First-principles data

S4 Y2 Zn1 (Pnma) by DFT-r2SCAN -> atomic volume 24 Å³ per atom
C16H22Br6F2Sb2Sn (P-1) by SevenNet-l3i5+D3(BJ) (machine-learned potential) -> atomic volume 13 Å³ per atom
Nb1 Pt3 Se6 Te2 (P3m1) by rev-vdW-DF2 -> atomic volume 22 Å³ per atom
Cu1 Ta1 Zn2 (P4mm) by DFT-PBEsol -> atomic volume 14 Å³ per atom
Ag1 B1 Ge1 S4 (I-4) by DFT-PBEsol -> atomic volume 19 Å³ per atom
Al1 Cr1 F6 (R-3) by DFT-PBEsol -> atomic volume 11 Å³ per atom
Al2B3N5 (R3m), at 20 GPa by DFT-r2SCAN -> atomic volume 7 Å³ per atom
CdZn2Te3 (P31m) by DFT-r2SCAN -> atomic volume 31 Å³ per atom
La3 O7 Ta1 (C222_1) by DFT-PBEsol -> atomic volume 15 Å³ per atom
In2 Y3 Zn9 (Immm) by DFT-r2SCAN -> atomic volume 19 Å³ per atom
B1 Be2 C1 N1 (Pmmn) by DFT-r2SCAN -> atomic volume 7 Å³ per atom
Bi1 La1 O2 (P-1) by r²SCAN+rVV10 -> atomic volume 20 Å³ per atom
Fe6ZnSi (P4/mmm) by DFT-PBEsol (remark: doubtful: it relaxed to a cell whose proportions differ from the given one's by over 8%) -> atomic volume 11 Å³ per atom
S2 Se1 Sn1 Y4 (P2/m) by DFT-r2SCAN -> atomic volume 24 Å³ per atom
Ba3Yb4O9 (R3) by DFT-r2SCAN -> atomic volume 16 Å³ per atom; vs measured: volume = 16.37 Å³/atom (diffraction)
Zr2CoAs2 (P63/mmc) by DFT-r2SCAN -> atomic volume 17 Å³ per atom
Al2 Cu1 Mo3 (P2/m) by DFT-PBEsol -> atomic volume 14 Å³ per atom
Ca2Pd4InGe3 (P-4m2) by DFT-r2SCAN -> atomic volume 19 Å³ per atom
Ga2 S8 V5 (P-1), no spin by DFT-r2SCAN -> atomic volume 16 Å³ per atom
Al1 Ca1 O6 Te1 (P-31c) by DFT-r2SCAN -> atomic volume 12 Å³ per atom
Be2 S4 Si1 (I-42m) by DFT-HSE06 -> atomic volume 17 Å³ per atom
Cl1 O1 Yb1 (R-3m), -3% uniaxial strain along [11-20] by HSE06+D3 -> atomic volume 18 Å³ per atom
Al1 Ga2 P3 Si3 (Cm) by r²SCAN+D4 -> atomic volume 20 Å³ per atom
Au2 Ca7 Pt2 (Imm2) by DFT-r2SCAN -> atomic volume 27 Å³ per atom
Ac1 H1 Na1 Sb1 (P-6m2), +1% uniaxial strain along [0001] by DFT-HSE06 -> atomic volume 24 Å³ per atom
ordered Nb0.5Ta0.5C (P4mm) by PET-OMAD-S (machine-learned potential) -> atomic volume 11 Å³ per atom
ordered Sc0.75In0.25N (P4/mmm), +0.5% uniaxial strain along [001] by DFT (LDA) -> atomic volume 11 Å³ per atom
O5 Sc2 Sr2 (C2/m) by DFT-r2SCAN -> atomic volume 15 Å³ per atom
C10H6N2O6Re2 (P2_1/m) by r²SCAN+rVV10 -> atomic volume 13 Å³ per atom
BaLa2TeO7 (P21/c) by DFT-r2SCAN -> atomic volume 15 Å³ per atom
Al1 In5 P6 (P3m1) by DFT-r2SCAN -> atomic volume 25 Å³ per atom
B2 Fe1 Pt3 (Fmm2) by DFT-PBEsol -> atomic volume 11 Å³ per atom